Q: What does r²SCAN give for a (100)-oriented surface of CuRhSi in Pnma?
A: The workfunction is 4.65 eV.

Q: What does r²SCAN give for CuDyPb in P6_3/mmc?
A: The Pb 6p orbital occupancy per atom is 3.3 and the normalized first moment of the occupied Pb 6p projected density of states about E_F is -2.61 eV.

Task: estimate the r²SCAN result for BiHoLi3Sb in P3m1.
Answer: average volume per atom 21.7 A^3/atom

Task: estimate the a dielectric-dependent hybrid + SOC result for SrSnO3/Sr0.5Ca0.5SnO3 on PbSnO3(001).
Answer: valence band offset of SrSnO3 with respect to Sr0.5Ca0.5SnO3 0.0668 eV, calculated band gap of SrSnO3 4.18 eV and calculated band gap of Sr0.5Ca0.5SnO3 4.33 eV

Q: What does HSE give for F6HgK in P-1?
A: The calculated bandgap is 2.14 eV.

Task: estimate the SCAN result for Ag3Al in Pmm2 (remark: doubtful).
Answer: average Fermi velocity 9.632 10⁵ m/s

Q: What does r2SCAN-L give for a neutral Va_{Ge} center in AgBaGeMg2 in I4mm (supercell of 25 atoms)?
A: The DOS near E_F (about ±0.4 eV) is 0.476 states/eV per atom.

Task: estimate the r²SCAN result for δ-B3BiO6.
Answer: pressure coefficient of the band gap dE_g/dP 35.5 meV/GPa, calculated band-gap deformation potential dE_g/d ln V -5.26 eV, calculated direct-gap volume deformation potential a_V -4.65 eV and bulk modulus B 148 GPa
When B3BiO6 (C2) is measured, the bulk modulus is 38 GPa (high-pressure powder XRD).